DFT results

Crystal; Symmetry; System; Method; Volume [Å³/atom]; expt.
Al₆Si₅; R3̄c; at 20 GPa; r2SCAN; 16; -
LaCrZr₂N₄; Cmcm; -; r2SCAN; 13; -
HfWPtS₆; P3m1; -; r2SCAN+rVV10; 20; -
ZrTiAg; I4mm; -2% uniaxial strain along [100]; HSE06; 19; -
chalcopyrite CuInS₂; -; +2% biaxial strain in the (001) plane; PET-MAD-S 1.6 (machine-learned potential); 21; unstrained CuInS2 (I-42d): volume 21.22 Å³/atom (diffraction)
Pd5Cu4; I4/mmm; +1% biaxial strain in the (100) plane; PET-MAD-S 1.6 (machine-learned potential); 14; -
InSbTe3; R3m; -; r2SCAN+rVV10; 35; -
RbAuPo; Cmcm; -; r2SCAN+rVV10; 39; -
TaNb₁₁; Immm; -; GFN1-xTB (tight binding); 19; -
Sn₂Si₇C; R3m; +0.75% biaxial strain in the (0001) plane; PBEsol; 21; -
AgCrO₄; Cmcm; -; r2SCAN; 14; -
NaRaPO4; P3m1; -; r2SCAN; 15; -